When tetragonal Ga₂PSb in P4̄m2 is calculated with PET-OMAD-S (machine-learned potential), the Hill shear modulus is 34.15 GPa, the aggregate Young's modulus Y (VRH) is 86.35 GPa, the C11 is 115.7 GPa, the C12 is 21.92 GPa, the C13 is 45.75 GPa and the C33 is 91.66 GPa.

When Tl2CdCl4 in I4/mmm is calculated with vdW-DF2, the Hill shear modulus is 5.68 GPa, the aggregate Young's modulus Y (VRH) is 15.72 GPa, the C11 is 38.43 GPa, the C12 is 10.08 GPa and the C13 is 16.67 GPa.

We ran MACE-MPA-0 (machine-learned potential) on orthorhombic Fe₂PdPt₃Ni₂ in Pmmm and found that its Hill shear modulus is 87.81 GPa, its aggregate Young's modulus Y (VRH) is 230.6 GPa, its Poisson's ratio from the Hill-averaged bulk and shear moduli is 0.313, its speed of sound (longitudinal, polycrystalline) is 4.814 km s⁻¹, its polycrystalline shear wave velocity is 2.512 km s⁻¹ and its Debye temperature from elastic constants is 349.4 K.

We ran PET-MAD-S 1.6 (machine-learned potential) on rhombohedral magnesium germanium nitride in R3m and found that its Hill shear modulus is 81.10 GPa, its aggregate Young's modulus Y (VRH) is 202.9 GPa, its C11 is 272.7 GPa, its C12 is 83.90 GPa, its C13 is 47.69 GPa and its C33 is 316.7 GPa.

When Ge9Sn2C in Cm is calculated with GFN1-xTB (tight binding), the Hill shear modulus is 32.15 GPa, the aggregate Young's modulus Y (VRH) is 83.83 GPa and the max. Γ phonon freq. (computed cell) is 506.4 cm-1.

When Zn2STe in R3m (+2.25% biaxial strain in the (0001) plane) is calculated with GGA-PBEsol, the Hill shear modulus is 26.66 GPa, the aggregate Young's modulus Y (VRH) is 68.40 GPa, the C11 is 90.57 GPa, the C12 is 31.63 GPa and the C13 is 31.12 GPa.

When ZnO (P63mc) at ambient pressure is measured, the Young's modulus is 119 GPa (ceramic, 298 K, 0.5% porosity) and the C11 is 209 GPa (bulk). When ZnO (hexagonal, P63mc) at ambient pressure is measured, the shear modulus is 45 GPa (polycrystal, 293 K). When ZnO (zincite, P63mc) at ambient pressure is measured, the C12 is 121.1 GPa (single crystal, 298 K) and the C13 is 104 GPa (single crystal, 298 K). We ran GGA-PBEsol on zinc monoxide (at p = 4 GPa) and found that its Hill shear modulus is 36.02 GPa, its aggregate Young's modulus Y (VRH) is 100.7 GPa, its C11 is 215.4 GPa, its C12 is 146.5 GPa and its C13 is 132.3 GPa.

In the lab, MgSiO3 (R-3) shows a shear modulus of 132 GPa (ilmenite structure, 298 K, isotropic average), a C11 of 472 GPa (ilmenite structure, 298 K), a C12 of 168 GPa (ilmenite structure, 298 K) and a C13 of 70 GPa (ilmenite structure, 298 K). In the lab, MgSiO3 (phase not stated) shows a Young's modulus of 90 GPa (ceramic). When magnesium metasilicate ilmenite is calculated with GGA-PBEsol, the Hill shear modulus is 125.8 GPa, the aggregate Young's modulus Y (VRH) is 312.5 GPa, the C11 is 438.4 GPa, the C12 is 147.2 GPa and the C13 is 80.21 GPa.

When orthorhombic WIrCoNi in Pmmm is calculated with SevenNet-l3i5 (machine-learned potential), the Hill shear modulus is 97.48 GPa, the aggregate Young's modulus Y (VRH) is 261.6 GPa, the Poisson's ratio from the Hill-averaged bulk and shear moduli is 0.342, the speed of sound (longitudinal, polycrystalline) is 5.064 km s⁻¹, the polycrystalline shear wave velocity is 2.485 km s⁻¹ and the Debye temperature from elastic constants is 353.5 K.

When ZnAl2Se4 in I-4 is calculated with PET-OMAD-S (machine-learned potential), the Hill shear modulus is 26.74 GPa, the aggregate Young's modulus Y (VRH) is 65.95 GPa, the C11 is 61.09 GPa, the C12 is 27.67 GPa, the C13 is 31.43 GPa and the C33 is 68.84 GPa.

In experiments on BaO (Fm-3m), the shear modulus is 35.4 GPa, the C11 is 121 GPa (rocksalt), the C12 is 50.03 GPa (rock salt, 298 K), the C44 is 34 GPa (single crystal, single-crystal ultrasonics) and the Poisson's ratio is 0.287 (rock salt, 296 K, adiabatic, Hill average of single-crystal constants, ultrasonic pulse). We ran PET-OMAD-S (machine-learned potential) on B1 baria and found that its Hill shear modulus is 38.11 GPa, its aggregate Young's modulus Y (VRH) is 97.32 GPa, its C11 is 132.6 GPa, its C12 is 42.67 GPa, its C44 is 34.13 GPa and its Poisson's ratio from the Hill-averaged bulk and shear moduli is 0.277.

We ran PET-OMAD-S (machine-learned potential) on cubic gold dialuminide in Fm3̄m (lattice parameters set to PtAl₂ values) and found that its Hill shear modulus is 40.13 GPa, its aggregate Young's modulus Y (VRH) is 109.6 GPa, its C11 is 171.9 GPa, its C12 is 118.7 GPa, its C44 is 52.84 GPa and its Poisson's ratio from the Hill-averaged bulk and shear moduli is 0.366.

When trigonal Ba₃Zn₂Cd in P3̄m1 is calculated with PET-OMAD-S (machine-learned potential), the Hill shear modulus is 14.26 GPa, the aggregate Young's modulus Y (VRH) is 35.46 GPa, the max. Γ phonon freq. (computed cell) is 98.18 cm-1, the energy of mixing ΔE_mix (reference states: BaCd and BaZn, both in space group Pm3̄m) is 5.419 meV atom⁻¹, the Poisson's ratio from the Hill-averaged bulk and shear moduli is 0.243 and the speed of sound (longitudinal, polycrystalline) is 2.779 km s⁻¹.

Experimentally, ZnSe (F-43m) has a shear modulus of 29.1 GPa, a Young's modulus of 70.3 GPa, a C11 of 81 GPa (cubic ZnS structure), a C12 of 48.81 GPa (cubic, single crystal, 298 K, constant E), a C44 of 40.6 GPa (zinc blende) and a Poisson's ratio of 0.28 (polycrystal, CVD). We ran GGA-PBEsol on zinc monoselenide and found that its Hill shear modulus is 29.11 GPa, its aggregate Young's modulus Y (VRH) is 76.06 GPa, its C11 is 89.94 GPa, its C12 is 53.33 GPa, its C44 is 39.72 GPa and its Poisson's ratio from the Hill-averaged bulk and shear moduli is 0.307.

We ran PET-OMAD-S (machine-learned potential) on cubic NaLi₃Te₂ in Pn3̄m and found that its Hill shear modulus is 9.94 GPa, its aggregate Young's modulus Y (VRH) is 26.58 GPa, its max. Γ phonon freq. (computed cell) is 322.6 cm-1, its energy of mixing ΔE_mix (reference states: Li₂Te and Na₂Te, both in space group Fm3̄m) is 44.03 meV atom⁻¹, its Poisson's ratio from the Hill-averaged bulk and shear moduli is 0.337 and its speed of sound (longitudinal, polycrystalline) is 3.510 km s⁻¹.

As measured, Ag (Fm-3m) has a shear modulus of 27 GPa, a Young's modulus of 82.7 GPa (isotropic), a C11 of 124 GPa (A1, single crystal, 298 K, adiabatic), a C12 of 93.7 GPa (single crystal, 300 K, adiabatic), a C44 of 45.4 GPa (cubic, 298 K) and a Poisson's ratio of 0.37 (polycrystal, 295 K). We ran CHGNet 0.3.0 (machine-learned potential) on metallic silver and found that its Hill shear modulus is 16.84 GPa, its aggregate Young's modulus Y (VRH) is 46.96 GPa, its C11 is 87.57 GPa, its C12 is 66.98 GPa, its C44 is 23.42 GPa and its Poisson's ratio from the Hill-averaged bulk and shear moduli is 0.394.

When Mg2Sn (Fm-3m) is measured, the shear modulus is 34.2 GPa (Voigt average from measured stiffnesses), the C11 is 82.4 GPa (sound velocities), the C12 is 20.8 GPa (300 K) and the C44 is 36.6 GPa. We ran GGA-PBEsol on antifluorite dimagnesium stannide and found that its Hill shear modulus is 28.85 GPa, its aggregate Young's modulus Y (VRH) is 71.03 GPa, its C11 is 76.80 GPa, its C12 is 27.62 GPa, its C44 is 32.10 GPa and its Poisson's ratio from the Hill-averaged bulk and shear moduli is 0.231.

We ran GGA-PBEsol on trigonal SrAlSiH in P3m1 (-1.5% equibiaxial strain in (0001)) and found that its Hill shear modulus is 44.94 GPa, its aggregate Young's modulus Y (VRH) is 108.1 GPa, its C11 is 165.1 GPa, its C12 is 51.01 GPa and its C13 is 28.52 GPa.

We ran GGA-PBEsol on cubic Cd₃HgTe₄ in P4̄3m and found that its Hill shear modulus is 14.47 GPa, its aggregate Young's modulus Y (VRH) is 38.96 GPa, its C11 is 53.74 GPa, its C12 is 36.46 GPa and its C44 is 20.44 GPa.

Experimentally, AlN (P63mc) at ambient pressure has a shear modulus of 131 GPa (ceramic, average over several tests, plate impact tests), a C11 of 410 GPa, a C12 of 149 GPa and a C13 of 99 GPa. Experimentally, AlN (hexagonal, P63mc) at ambient pressure has a Young's modulus of 350 GPa (ceramic). We ran GGA-PBEsol on wurtzite AlN in P63mc (at 8 GPa) and found that its Hill shear modulus is 120.4 GPa, its aggregate Young's modulus Y (VRH) is 307.9 GPa, its C11 is 412.5 GPa, its C12 is 168.8 GPa and its C13 is 137.6 GPa.

We ran GGA-PBE on MgHg2Te3 in I-4m2 and found that its Hill shear modulus is 12.74 GPa, its aggregate Young's modulus Y (VRH) is 34.00 GPa, its C11 is 56.09 GPa, its C12 is 18.91 GPa and its C13 is 28.84 GPa.

When chernovite-(Y) (yttrium orthoarsenate) is calculated with PET-OMAD-S (machine-learned potential), the Hill shear modulus is 56.67 GPa, the aggregate Young's modulus Y (VRH) is 148.8 GPa, the C11 is 232.2 GPa, the C12 is 44.13 GPa, the C13 is 90.83 GPa and the C33 is 307.7 GPa.

We ran GGA-PBEsol on cubic In₄P₃Bi in P4̄3m and found that its Hill shear modulus is 25.23 GPa, its aggregate Young's modulus Y (VRH) is 65.73 GPa, its C11 is 78.53 GPa, its C12 is 44.12 GPa, its C44 is 32.60 GPa and its Poisson's ratio from the Hill-averaged bulk and shear moduli is 0.303.

We ran MACE-MPA-0 (machine-learned potential) on rocksalt lutetium monosulfide in Fm3̄m and found that its Hill shear modulus is 47.78 GPa, its aggregate Young's modulus Y (VRH) is 124.4 GPa, its C11 is 247.0 GPa, its C12 is 33.25 GPa, its C44 is 25.96 GPa and its Poisson's ratio from the Hill-averaged bulk and shear moduli is 0.302.

When TlBiS2 in R-3m (at 2 GPa) is calculated with PET-OMAD-S (machine-learned potential), the Hill shear modulus is 23.76 GPa, the aggregate Young's modulus Y (VRH) is 61.75 GPa, the C11 is 90.01 GPa, the C12 is 29.82 GPa, the C13 is 40.92 GPa and the C33 is 61.97 GPa.

When tetragonal SrMnPb₂ in I4/mmm is calculated with MACE-MPA-0 (machine-learned potential) (remark: not the ground state), the Hill shear modulus is 11.82 GPa, the aggregate Young's modulus Y (VRH) is 30.49 GPa, the C11 is 47.43 GPa, the C12 is 23.07 GPa, the C13 is 17.79 GPa and the C33 is 23.55 GPa.

When TiRhCoAl in P4mm is calculated with MACE-MPA-0 (machine-learned potential), the Hill shear modulus is 76.78 GPa, the aggregate Young's modulus Y (VRH) is 203.0 GPa, the C11 is 256.6 GPa, the C12 is 170.8 GPa, the C13 is 143.3 GPa and the C33 is 281.1 GPa.

In the lab, Si (Fd-3m) shows a shear modulus of 68.1 GPa (Voigt average of single-crystal constants), a Young's modulus of 160 GPa (roughly), a C11 of 165.77 GPa (diamond, 298 K, p-type, 410 ohm cm, ultrasound), a C12 of 63.9 GPa (diamond, 300 K) and a C44 of 79.6 GPa (cubic, single crystal, 298 K). We ran GGA-PBEsol on elemental silicon and found that its Hill shear modulus is 61.58 GPa, its aggregate Young's modulus Y (VRH) is 151.5 GPa, its C11 is 156.3 GPa, its C12 is 62.42 GPa, its C44 is 73.82 GPa and its max. Γ phonon freq. (computed cell) is 508.1 cm-1.

Measurements on LiCl (Fm-3m) at ambient pressure find a C11 of 49.4 GPa (single crystal, 300 K), a C44 of 24.95 GPa (single crystal, 295 K) and a Poisson's ratio of 0.244 (single crystal, 300 K). Measurements on LiCl (NaCl structure, Fm-3m) at ambient pressure find a Young's modulus of 47.97 GPa (polycrystal, 298 K, Voigt-Reuss-Hill average of single-crystal constants, from single-crystal elastic constants). Measurements on LiCl (rock salt, Fm-3m) at ambient pressure find a shear modulus of 20.04 GPa (300 K, Hill average of measured single-crystal constants, ultrasonic pulse). Measurements on LiCl (rock-salt, Fm-3m) at ambient pressure find a C12 of 22.8 GPa (single crystal, 298 K). When rocksalt lithium chloride in Fm3̄m (at p = 7.5 GPa) is calculated with PET-OMAD-S (machine-learned potential), the Hill shear modulus is 32.40 GPa, the aggregate Young's modulus Y (VRH) is 83.76 GPa, the C11 is 126.2 GPa, the C12 is 37.89 GPa, the C44 is 26.28 GPa and the Poisson's ratio from the Hill-averaged bulk and shear moduli is 0.293.

When CaGaSiH in P3m1 is calculated with PET-OMAD-S (machine-learned potential), the Hill shear modulus is 38.71 GPa, the aggregate Young's modulus Y (VRH) is 94.33 GPa, the C11 is 140.1 GPa, the C12 is 43.87 GPa, the C13 is 26.82 GPa and the C33 is 66.62 GPa.

We ran PET-OMAD-S (machine-learned potential) on Heusler NbRu₂Al and found that its Hill shear modulus is 125.8 GPa, its aggregate Young's modulus Y (VRH) is 319.1 GPa, its C11 is 402.3 GPa, its C12 is 143.5 GPa, its C44 is 123.4 GPa and its Poisson's ratio from the Hill-averaged bulk and shear moduli is 0.269.

When ε-ZrH2 in I4/mmm (at 5 GPa) is calculated with GGA-PBEsol (remark: doubtful), the Hill shear modulus is 38.36 GPa, the aggregate Young's modulus Y (VRH) is 106.6 GPa, the C44 is 40.08 GPa, the Poisson's ratio from the Hill-averaged bulk and shear moduli is 0.389, the speed of sound (longitudinal, polycrystalline) is 5.944 km s⁻¹ and the polycrystalline shear wave velocity is 2.533 km s⁻¹.